YAu₂Ga₃ (C2/m) | r²SCAN | width of the hyperbolic frequency range: 0.00 eV | mean imaginary part of the interband dielectric function from 800 to 2500 nm: 39
ZnCdTe2 (P-4m2) | LDA | volume per atom: 30.3 A^3/atom
LaCoH₅ (Immm) | r²SCAN | unit-cell parameter a: 3.814 Å | unit-cell edge length b: 4.813 Å | c: 6.729 Å | crystal density: 5.455 g/cm3 | avg. NN distance rNN: 1.717 Å | minimum first-shell distance around H: 1.542 Å
Mg₂Cd₃S₃Te₂ (R3m) | revM06 | calculated bandgap: 2.36 eV
NbNiSn (F-43m) | r²SCAN | bulk modulus B0: 156 GPa
Ca₆Pd₅Au (Immm) | r²SCAN | D(EF): 0.25 per eV per atom
Cd₄SSe₃ (R3m), +1% biaxial strain in the (0001) plane | PET-OMat-S (machine-learned potential) | lowest zone-centre optic mode frequency (negative when imaginary): 28.73 cm⁻¹
K₂Zn₂Be₂Si₃O₁₁ (Imma) | r²SCAN | B/G ratio: 2.19 | vl: 7.25 km s⁻¹ | transverse acoustic velocity: 3.86 km s⁻¹ | Debye-averaged speed of sound: 4.32 km s⁻¹ | Debye temperature θD: 559 K | κ_min: 1.6 W m⁻¹ K⁻¹
Zr₄NiGa (I422) | r²SCAN | D(EF): 1.13 per eV per atom
SrPtGeO6 (P-31c) | r²SCAN | magnitude of ms(Pt) with SOC: 0.47 μ_B | magnitude of ms(O) with SOC: 0.18 μ_B
Fe₂AlB₂ (P4/mbm) | r²SCAN | saturation magnetisation μ_0M_s: 0.79 T | spin polarization at the Fermi level: 85 % [lab value: FeAl0.5B (alloy, Cmmm): saturation moment per atom 0.476 μB (2 K, SQUID saturation magnetization)]
RbLiLa₂Se₄ (Cmcm), at 600 K | r2SCAN+rVV10 | κ_lat (a axis): 1.2 W m⁻¹ K⁻¹ | κL,b: 0.70 W m⁻¹ K⁻¹ | c-axis phonon thermal conductivity kph: 0.78 W m⁻¹ K⁻¹
LaY₂ScP₄ (P2/m), Si-for-P substitution (SiP) (next to 1 La, 2 Sc and 3 Y), 1 in 16 | mBEEF (remark: doubtful: it includes the strain energy of another functional's geometry) | ΔE_sub: 2.85 eV
FrCrBr₃ (C2/m) | r2SCAN+U+rVV10 | distance to the convex hull: 0.0 meV atom⁻¹ | crystal density: 5.29 g/cm3 | SOC-corrected formation energy: -1.431 eV atom⁻¹
Mg₅PdZn₂ (Fmmm), Ni-for-Pd substitution (NiPd), 1 in 4 | rev-vdW-DF2 | density of states N(E) averaged over approximately EF ± 0.4 eV: 0.333 states/eV per atom
Nb₂WS₆ (C2/m), two-dimensional structure, 1 layer | rVV10 | cleavage energy Ecl: 0.47 J/m²
Zr₂Ir₆B(111) surface (Fm3̄m), outermost layer ZrIr₃, subsurface B | r²SCAN | average surface stress (fxx + fyy)/2 (positive in tension): 2.3 N/m
MgLaAu₂Zn₂ (P3̄m1) | MACE-MPA-0 (machine-learned potential) | lowest zone-centre optic mode frequency (negative when imaginary): 52.23 cm⁻¹
Bi3Ga5O12 (Ia-3d), interstitial O, in the growth that favours it most | r2SCAN with HSE06 band edges (remark: further charges may be stable) | E_form (EF at midgap): 1.56 eV
In₂NpSbO₈ (Cmmm) | r²SCAN | magnetization M: 0.00 μB per atom
PdSeO₃ (palladium selenite) (P2₁/m), N-for-O substitution (NO), site 2e at 0.29 0.25 0.94, in equilibrium with the phases into which the crystal would decompose | r2SCAN+rVV10 with HSE06 band edges | E_form (EF at midgap): 2.87 eV
RbK₂P (Fm3̄m) | GGA-PBEsol (remark: doubtful) | directional harmonic mean hole mass ⟨1/mh*⟩⁻¹: 1.014 m_0
NaSnH (P2₁/m) | r²SCAN | volume per atom: 21.5 A^3/atom
Sr3BiP (P21/c) | r2SCAN+rVV10 shifted to the HSE06 gap | static refractive index n(0): 3.01 | high-frequency relative permittivity: 9.06 | real part of the complex refractive index at 589 nm: 3.38 | optical birefringence (λ → ∞): 0.058 | birefringence value (Δn) at λ = 589 nm: 0.559 | threshold energy for direct absorption of 1 per micrometer: 1.27 eV
Ca₃RhC₄ (C2/m) | r²SCAN | Ca 3d projected DOS at the Fermi level (states/eV per Ca atom): 0.22 | Rh 4d projected DOS at the Fermi level (states/eV per Rh atom): 0.14 | C 2p projected DOS at the Fermi level (states/eV per C atom): 0.14
Na2TcF7 (C2/c) | r²SCAN | magnitude of the Tc quadrupole coupling constant: 31.7 MHz | highest NQR transition frequency for Tc: 5.17 MHz
tetragonal Ca₃BN₃(110) with a hexagonal Re(101̄1) overlayer | r2SCAN+rVV10 (remark: this method failed a lab check: work of separation) | work of separation W_sep: 2.39 J/m²
ScHfRhZn (P4mm) | r²SCAN | volume-normalized absorption cross section of a small nanosphere in water (400–700 nm): 18 μm²/μm³ | volume-normalized absorption cross section of a small nanosphere in water (700–1350 nm): 5.8 μm²/μm³
YPuCl₆ (C2) | r2SCAN+rVV10 | effective mass of conduction electrons along a direction inclined 15° to the reciprocal lattice vector a*: 23 m_0
Li₇Nb₈O₂₄ (P1) | r²SCAN | modulus of rigidity: 65.6 GPa | Young's modulus (Y): 164 GPa | transverse contraction ratio: 0.25 | crystal density: 4.58 g/cm3 | bulk modulus B: 108 GPa | Ranganathan–Ostoja-Starzewski anisotropy index: 0.11
LiZnSb (F-43m), electrons | r2SCAN+SOC (remark: The undoped crystal's own electrons and holes change the coefficient by 10 μV/K or more up to 10¹⁸ per cm³ at 900 K, and the second set's often at heavier doping and lower temperature too. Those values hang on the gap, and on giving electrons and holes the same relaxation time. r2SCAN usually makes a gap too narrow. HSE06 gives these bands a gap of 1.17 eV) | S at carrier concentration 1e+18 cm⁻³ and T = 300 K: -552 μV/K | S at carrier concentration 1e+19 cm⁻³ and T = 300 K: -356 μV/K | S at carrier concentration 1e+20 cm⁻³ and T = 300 K: -174 μV/K | S at carrier concentration 1e+21 cm⁻³ and T = 300 K: -66 μV/K
imiterite Ag₂HgS₂ | r²SCAN | elastic constant C44: 17.2 GPa | elastic constant C55: 11.1 GPa | elastic constant C66: 20.0 GPa | elastic constant C15: 5.6 GPa | elastic constant C25: -0.9 GPa | elastic constant C35: 10.4 GPa